Experimentally, FK (Fm-3m) has a linear thermal expansion coefficient of 31.4 10⁻⁶/K (cubic), a Grüneisen parameter of 1.48 (expansion), a heat capacity of 48.4 J/(mol K) (273 K) and a standard entropy of 66.6 J/(mol K) (298.15 K, evaluated compilation). When rock salt FK is calculated with PBEsol, the coefficient of linear expansion at room temperature averaged over the three principal axes is 33.45 ppm/K, the Grüneisen constant γ at room temperature is 1.617, the isobaric heat capacity at room temperature is 49.54 J/(mol K) and the S(298.15 K) is 66.54 J/(mol K). We ran PET-OMAD-S (machine-learned potential) on PSY₂ (space group #123) and found that its coefficient of linear expansion at room temperature averaged over the three principal axes is 7.979 ppm/K, its Grüneisen constant γ at room temperature is 1.262, its isobaric heat capacity at room temperature is 92.00 J/(mol K) and its S(298.15 K) is 112.88 J/(mol K). When ordered Sc₀.₅Ga₀.₅N (space group #8) is calculated with PET-OMAD-S (machine-learned potential), the coefficient of linear expansion at room temperature averaged over the three principal axes is 5.986 ppm/K, the Grüneisen constant γ at room temperature is 1.033, the isobaric heat capacity at room temperature is 37.50 J/(mol K) and the S(298.15 K) is 34.50 J/(mol K). In experiments on Ca (Fm-3m), the linear thermal expansion coefficient is 22.14 10⁻⁶/K (α, 273 to 293 K), the Grüneisen parameter is 1.09 (fcc), the heat capacity is 25 J/(mol K) (fcc, 298 K) and the standard entropy is 41.6 J/(mol K) (298.15 K). We ran PBEsol on fcc Ca and found that its coefficient of linear expansion at room temperature averaged over the three principal axes is 20.03 ppm/K, its Grüneisen constant γ at room temperature is 1.051, its isobaric heat capacity at room temperature is 25.60 J/(mol K) and its S(298.15 K) is 42.19 J/(mol K). When β-AgLi (space group #221) is calculated with PBEsol, the coefficient of linear expansion at room temperature averaged over the three principal axes is 31.78 ppm/K, the Grüneisen constant γ at room temperature is 1.929, the isobaric heat capacity at room temperature is 47.36 J/(mol K) and the S(298.15 K) is 67.44 J/(mol K). When B₃GaP₄ (space group #215) is calculated with PET-OMAD-S (machine-learned potential), the coefficient of linear expansion at room temperature averaged over the three principal axes is 3.789 ppm/K, the Grüneisen constant γ at room temperature is 0.722, the isobaric heat capacity at room temperature is 139.36 J/(mol K) and the S(298.15 K) is 117.20 J/(mol K). As measured, IRb (Fm-3m) has a linear thermal expansion coefficient of 42 10⁻⁶/K (NaCl type), a Grüneisen parameter of 1.51 (NaCl structure, 298 K, thermodynamic), a heat capacity of 52.5 J/(mol K) (B1, 298.15 K) and a standard entropy of 118 J/(mol K) (cubic, 298 K). We ran PBEsol on NaCl-type IRb and found that its coefficient of linear expansion at room temperature averaged over the three principal axes is 42.02 ppm/K, its Grüneisen constant γ at room temperature is 1.646, its isobaric heat capacity at room temperature is 52.64 J/(mol K) and its S(298.15 K) is 118.28 J/(mol K). We ran PBEsol on Sc3RhAu2 (space group P-3m1) and found that its coefficient of linear expansion at room temperature averaged over the three principal axes is 10.73 ppm/K, its Grüneisen constant γ at room temperature is 1.803, its isobaric heat capacity at room temperature is 148.68 J/(mol K) and its S(298.15 K) is 250.26 J/(mol K). We ran PET-OMAD-S (machine-learned potential) on B2 RhY (space group #221) and found that its coefficient of linear expansion at room temperature averaged over the three principal axes is 10.63 ppm/K, its Grüneisen constant γ at room temperature is 1.696, its isobaric heat capacity at room temperature is 49.06 J/(mol K) and its S(298.15 K) is 78.78 J/(mol K). When B2 OsSi is calculated with PET-OMAD-S (machine-learned potential), the coefficient of linear expansion at room temperature averaged over the three principal axes is 8.189 ppm/K, the Grüneisen constant γ at room temperature is 2.404, the isobaric heat capacity at room temperature is 45.30 J/(mol K) and the S(298.15 K) is 54.14 J/(mol K). When Pb₃S₄Y (space group #221) is calculated with PBEsol, the coefficient of linear expansion at room temperature averaged over the three principal axes is 19.48 ppm/K, the Grüneisen constant γ at room temperature is 2.321, the isobaric heat capacity at room temperature is 203.12 J/(mol K) and the S(298.15 K) is 344.00 J/(mol K). We ran PET-OMAD-S (machine-learned potential) on Zn4Se3O (space group P-43m) and found that its coefficient of linear expansion at room temperature averaged over the three principal axes is 6.931 ppm/K, its Grüneisen constant γ at room temperature is 0.810, its isobaric heat capacity at room temperature is 185.52 J/(mol K) and its S(298.15 K) is 265.60 J/(mol K). In experiments on Nb (Im-3m), the linear thermal expansion coefficient is 7.1 10⁻⁶/K (bcc, 298 K), the Grüneisen parameter is 1.58, the heat capacity is 25.3 J/(mol K) (annealed) and the standard entropy is 36.4 J/(mol K) (bcc, 298.15 K). When Nb (space group #229) is calculated with PBEsol, the coefficient of linear expansion at room temperature averaged over the three principal axes is 7.175 ppm/K, the Grüneisen constant γ at room temperature is 1.652, the isobaric heat capacity at room temperature is 25.08 J/(mol K) and the S(298.15 K) is 35.58 J/(mol K). In experiments on CTa (Fm-3m) at ambient pressure, the linear thermal expansion coefficient is 6.29 10⁻⁶/K (293 to 1373 K) and the standard entropy is 42.28 J/(mol K) (298 K, compiled thermochemical value). In experiments on CTa (cubic, Fm-3m) at ambient pressure, the heat capacity is 36.6 J/(mol K). We ran LDA on rock salt CTa (space group #225) (at 2.5 gigapascals) and found that its coefficient of linear expansion at room temperature averaged over the three principal axes is 4.971 ppm/K, its Grüneisen constant γ at room temperature is 1.952, its isobaric heat capacity at room temperature is 36.92 J/(mol K) and its S(298.15 K) is 40.74 J/(mol K). Measurements on CdGa2S4 (I-4) find a heat capacity of 162 J/(mol K) (300 K) and a standard entropy of 226.1 J/(mol K) (298 K, heat capacity integration). When cadmium thiogallate (CdGa₂S₄) is calculated with PET-OMAD-S (machine-learned potential), the coefficient of linear expansion at room temperature averaged over the three principal axes is 7.328 ppm/K, the Grüneisen constant γ at room temperature is 0.527, the isobaric heat capacity at room temperature is 158.06 J/(mol K) and the S(298.15 K) is 215.11 J/(mol K). When IrRu (space group #123) is calculated with PBEsol, the coefficient of linear expansion at room temperature averaged over the three principal axes is 6.476 ppm/K, the Grüneisen constant γ at room temperature is 2.461, the isobaric heat capacity at room temperature is 49.18 J/(mol K) and the S(298.15 K) is 64.36 J/(mol K). When SiO2 (P42/mnm) is measured, the linear thermal expansion coefficient is 8 10⁻⁶/K (stishovite, along a, 291 to 773 K), the Grüneisen parameter is 1.2 (stishovite), the heat capacity is 42.2 J/(mol K) (stishovite, 298 K, assessed from experimental data) and the standard entropy is 24 J/(mol K) (polycrystal, 298.15 K, thermal relaxation calorimetry). When stishovite (SiO2) (space group P42/mnm) is calculated with PET-OMAD-S (machine-learned potential), the coefficient of linear expansion at room temperature averaged over the three principal axes is 4.545 ppm/K, the Grüneisen constant γ at room temperature is 1.256, the isobaric heat capacity at room temperature is 42.78 J/(mol K) and the S(298.15 K) is 25.266 J/(mol K). When ordered InSb₀.₂₅As₀.₇₅ (space group #215) is calculated with PET-OMAD-S (machine-learned potential), the coefficient of linear expansion at room temperature averaged over the three principal axes is 6.479 ppm/K, the Grüneisen constant γ at room temperature is 0.740, the isobaric heat capacity at room temperature is 48.04 J/(mol K) and the S(298.15 K) is 81.14 J/(mol K). When zinc-blende BeSe (space group F-43m) is calculated with PET-OMAD-S (machine-learned potential), the coefficient of linear expansion at room temperature averaged over the three principal axes is 7.134 ppm/K, the Grüneisen constant γ at room temperature is 0.837, the isobaric heat capacity at room temperature is 39.68 J/(mol K) and the S(298.15 K) is 43.68 J/(mol K). Experimentally, B2Hf (P6/mmm) has a linear thermal expansion coefficient of 5.3 10⁻⁶/K (hexagonal, ceramic, 293 to 1273 K), a heat capacity of 49.45 J/(mol K) (298 K) and a standard entropy of 10.2 cal/(mol K) (298 K). When hexagonal B₂Hf is calculated with PBEsol, the coefficient of linear expansion at room temperature averaged over the three principal axes is 4.685 ppm/K, the Grüneisen constant γ at room temperature is 1.365, the isobaric heat capacity at room temperature is 48.30 J/(mol K) and the S(298.15 K) is 41.34 J/(mol K). When CsCl-type CaHg (space group Pm-3m) is calculated with PET-OMAD-S (machine-learned potential), the coefficient of linear expansion at room temperature averaged over the three principal axes is 23.98 ppm/K, the Grüneisen constant γ at room temperature is 1.784, the isobaric heat capacity at room temperature is 50.58 J/(mol K) and the S(298.15 K) is 96.30 J/(mol K). When C₄Nb₃Zr (space group #221) is calculated with PBEsol, the coefficient of linear expansion at room temperature averaged over the three principal axes is 5.568 ppm/K, the Grüneisen constant γ at room temperature is 1.844, the isobaric heat capacity at room temperature is 149.68 J/(mol K) and the S(298.15 K) is 133.68 J/(mol K). When C₇Ge (space group #215) is calculated with PET-OMAD-S (machine-learned potential), the coefficient of linear expansion at room temperature averaged over the three principal axes is 2.536 ppm/K, the Grüneisen constant γ at room temperature is 1.016, the isobaric heat capacity at room temperature is 82.64 J/(mol K) and the S(298.15 K) is 45.288 J/(mol K). When BaS (Fm-3m) is measured, the linear thermal expansion coefficient is 12 10⁻⁶/K (cubic, 298 to 1273 K), the heat capacity is 49.4 J/(mol K) (298.15 K, evaluated compilation) and the standard entropy is 78 J/(mol K) (cubic). When B1 BaS is calculated with PBE, the coefficient of linear expansion at room temperature averaged over the three principal axes is 14.82 ppm/K, the Grüneisen constant γ at room temperature is 1.554, the isobaric heat capacity at room temperature is 49.18 J/(mol K) and the S(298.15 K) is 80.66 J/(mol K).